| compound | space group | case | theory | result | expt. |
|---|---|---|---|---|---|
| monoclinic La₄PI₅ | C2/m | - | r²SCAN+rVV10 | formation enthalpy -1.71 eV atom⁻¹ | - |
| cubic neptunium nickel rhodium boride Np₂Ni₁₃Rh₈B₆ | Fm3̄m | - | DFT-r2SCAN | formation enthalpy -0.29 eV atom⁻¹ | - |
| SnF4 | C2/c | - | DFT-PBE | density 2.68 g/cm3; signed distance to the hull of all other phases (positive above) 28 meV/atom; cohesive energy 3.89 eV atom⁻¹ | SnF4 (I4/mmm): cohesive energy 3.69 eV per atom (heats of formation); SnF4 (tetragonal, I4/mmm): density 4.78 g/cm³ |
| rhombohedral magnesium indium gallium oxide Mg₃InGaO₆ | R3m | - | DFT-HSE06 | computed Eg^dir 3.89 eV | - |
| rhombohedral Sc₂SeTe₂ | R3̄m | two-dimensional crystal, 3-layer | PBE+D3(BJ) | cleavage energy Ecl 0.51 J m⁻² | - |
| rhombohedral Ga₂Al₃As₄Sb(112̄0) slab | R3m | film thickness 8.3 Å | PBE+D3(BJ) | computed band gap 1.01 eV | - |
| tetragonal LiBO₂ (lithium metaborate) | I4̄2d | under biaxial strain of +1.5% in the (001) plane | PW91 | computed minimum direct band gap 7.558 eV | unstrained LiBO2 (P21/c): optical gap 7.56 eV (vacuum-UV transmission cutoff) |
| epsilon-titanium dihydride | I4/mmm | +2.25% [001]/[110] shear strain | DFT-r2SCAN | lowest q = 0 optical phonon frequency ν_opt (minus sign if imaginary) 1076 cm⁻¹; electron-phonon coupling strength λ 0.231; average distance an electron travels between collisions at 300 K 8.448 nm | - |
| natroxalate (NaCO₂) | - | - | DFT-PBE | magnetic moment 0.00 Bohr magnetons per atom | - |
| kieserite-type MgSeO₄·H₂O | - | - | DFT-r2SCAN | density 3.18 g/cm3; signed distance to the hull of all other phases (positive above) -22 meV/atom; cohesive energy 3.99 eV atom⁻¹ | - |
| AcPdGe | P-6m2 | - | DFT-r2SCAN | magnetic moment 0.00 Bohr magnetons per atom | - |
| NaZr3Te3 | P63/m | - | r²SCAN+rVV10 | magnetic moment 0.00 Bohr magnetons per atom | - |
| CuTa3S6 | P6322 | - | r²SCAN+rVV10 | density 7.58 g/cm3; cohesive energy 5.89 eV atom⁻¹; density of states at the Fermi energy 0.50 per eV per atom | - |
| Ti2IrSi2 | C2/m | - | DFT-r2SCAN | computed band gap 0.00 eV | - |
| orthorhombic manganese rhodium germanide MnRhGe | Ima2 | - | DFT-r2SCAN | volume 14.7 A^3/atom | volume 14.71 Å³/atom (diffraction) |
| hexagonal intermetallic LaAuSn | P6̄m2 | - | DFT-r2SCAN | volume 26.7 A^3/atom | - |
| B2 MgY | Pm-3m | - | DFT-PBEsol | density 3.539 g/cm3; mean nearest-neighbour distance 3.256 angstrom; lattice constant a 3.759 angstrom; ⟨dNN⟩ (Y site, 8-fold coordination) 3.256 angstrom | a = 3.796 Å (experiment quoted from Pearson's Handbook) |
| zinc-blende gallium(III) phosphide | F4̄3m | - | DFT-r2SCAN | density 4.13 g/cm3; signed distance to the hull of all other phases (positive above) -459 meV/atom; cohesive energy 3.64 eV atom⁻¹ | density 4.129 g/cm³ (zincblende), cohesive energy 3.56 eV per atom |
| α-titanium | P6₃/mmc | - | AM05 | density of states within about 0.2 eV of the Fermi energy 1.057 states/eV per atom; average band velocity magnitude at EF 2.626 10⁵ m/s | - |
| tetragonal BaMnSbF | P4/nmm | - | r²SCAN+rVV10, averaged at 300 K | avg. mh* 0.63 m_e | - |
| Tb3Os | P42/nbc | no spin | DFT-r2SCAN | density 10.88 g/cm3; density of states at the Fermi energy 1.157 per eV per atom | - |
| hexagonal rubidium chloride RbCl₃ | P6₃/mmc | - | r²SCAN+rVV10 | density 2.84 g/cm3; signed distance to the hull of all other phases (positive above) 92 meV/atom; cohesive energy 2.40 eV atom⁻¹ | - |
| tetragonal intermetallic MgAuCd | I4mm | wavelength: 350, thickness: 10 | DFT-PBEsol | minimum ħω_p over polarizations 7.37 eV; ratio of the second-largest to the largest principal plasma energy 1; reflectance R at λ = 350 nm 73 %; plasmonic quality factor −ε1/ε2 at 350 nm 1.65; perceptual lightness L* 86; redness (a*) 1 | - |
| tetragonal intermetallic CaGa₂Al₂ | I4/mmm | - | DFT-r2SCAN | density 3.94 g/cm3; signed distance to the hull of all other phases (positive above) -36 meV/atom; cohesive energy 3.39 eV atom⁻¹; density of states at the Fermi energy 0.31 per eV per atom | - |